Ba₂OS (space group P4/nmm, tetragonal) / rev-vdW-DF2 / ρ: 4.81 g cm⁻³ / energy above the lowest-energy combination of other phases: 103 meV/atom
Rb₂Pd₃S₄ (space group Fmmm, orthorhombic) / HSE06 / calculated smallest direct gap: 2.28 eV
2H delafossite CuInO₂, at 2 GPa / PBEsol / (V − V0)/V0: -1.529 %
Ir2Pt7B (space group R3m) / r2SCAN / volume: 14 Å³/atom
SnSSe (space group P3m1, trigonal), 2D slab, 1 layer / PET-OMAD-S+D3(BJ) (machine-learned potential) / cleaving energy: 0.5 J m⁻²
CaMg₂As₂ (space group P-3m1, trigonal) / PBEsol / ρ: 3.452 g cm⁻³ / mean distance to the closest neighbouring atom: 2.722 angstrom / length of lattice vector a: 4.338 angstrom / unit cell dimension c: 7.041 angstrom / mean Mg-site bond distance (CN = 4): 2.663 angstrom; vs experiment: density = 3.4 g/cm³ (Al2CaSi2 type, X-ray density), a = 4.34, c = 7.13 Å (Al2CaSi2 type, X-ray diffraction)
CsAu₃S₂ (space group R-3m, rhombohedral) / HSEsol / magnetic moment per atom: 0.0 μB per atom
CaMnO₃ (space group Pm-3m, cubic) / r2SCAN+rVV10 / largest atom-resolved magnetic moment: 2.34 Bohr magnetons / saturation magnetic polarisation Js: 0.00 T / energy by which FM order is favored over the best competing order: -122 meV per magnetic atom; vs experiment: CaMnO3 (perovskite, Pnma): ordered moment = 2.7 μB (for Mn, 97% of Mn as Mn4+)
IrOF₃ (space group Cc, monoclinic) / r2SCAN / ρ: 7.28 g cm⁻³ / cohesive energy (E_coh): 3.93 eV per atom
NaBiO₃ (space group Pnma, orthorhombic) / r2SCAN / volume: 13 Å³/atom; vs experiment: NaBiO3 (R-3): volume = 14.30 Å³/atom (diffraction)
AsOI (space group P2₁, monoclinic) / r2SCAN+D4 / volume: 27 Å³/atom
IrCuAl (space group P3m1, trigonal) / SevenNet-0 (machine-learned potential) (remark: without LO-TO splitting) / top zone-centre optical mode: 381 1/cm
KSc2F7 (space group I4/mmm) / r2SCAN / volume: 13 Å³/atom
AlIn3O6 (space group Cm) / SevenNet-l3i5 (machine-learned potential) / transverse elastic wave velocity in the polycrystal: 2.200 km s⁻¹ / elastic Debye temperature θD: 316.4 K
hcp Y (space group P6₃/mmc, hexagonal) / PBEsol / volume: 31 Å³/atom; vs experiment: volume = 33.79 Å³/atom (diffraction)
Ba₂AsI (space group R-3m, rhombohedral) / r2SCAN+rVV10 / ρ: 4.80 g cm⁻³ / cohesive energy (E_coh): 4.00 eV per atom